With MACE-MPA-0 (machine-learned potential), we obtain for cubic Ba₂AgAs (Fm3̄m) (remark: without LO-TO splitting) a highest optical phonon frequency at Γ of 97 1/cm.

With optB88-vdW, we obtain for fluorite-type AuIn₂ (remark: without LO-TO splitting) a highest optical phonon frequency at Γ of 115 1/cm.

With r2SCAN meta-GGA, we obtain for ilmenite MgTiO₃ (remark: without LO-TO splitting) a highest optical phonon frequency at Γ of 717 1/cm. As measured, MgTiO3 (R-3) has a highest zone-centre phonon of 714 cm⁻¹ (powder, 293 K, Raman spectroscopy).

Calculations on tetragonal Ca₄CuZn (P4/mmm) with DFT (PBEsol) (remark: without LO-TO splitting) yield a highest optical phonon frequency at Γ of 184 1/cm.

With SevenNet-l3i5 (machine-learned potential), we obtain for tetragonal La₂Sc₂In₂O (I4/mmm) (remark: without LO-TO splitting) a highest optical phonon frequency at Γ of 294 1/cm.

Calculations on tetragonal IrNiCu₄ (P4/mmm) with DFT (PBEsol) (remark: without LO-TO splitting) yield a highest optical phonon frequency at Γ of 274 1/cm.

Calculations on Ba2VS2Se2 (I4/mmm) with DFT (PBEsol) (remark: without LO-TO splitting) yield a highest optical phonon frequency at Γ of 299 1/cm.

Calculations on tetragonal SrFeF₄ (I4/mcm) with r²SCAN+U (remark: without LO-TO splitting) yield a highest optical phonon frequency at Γ of 463 1/cm.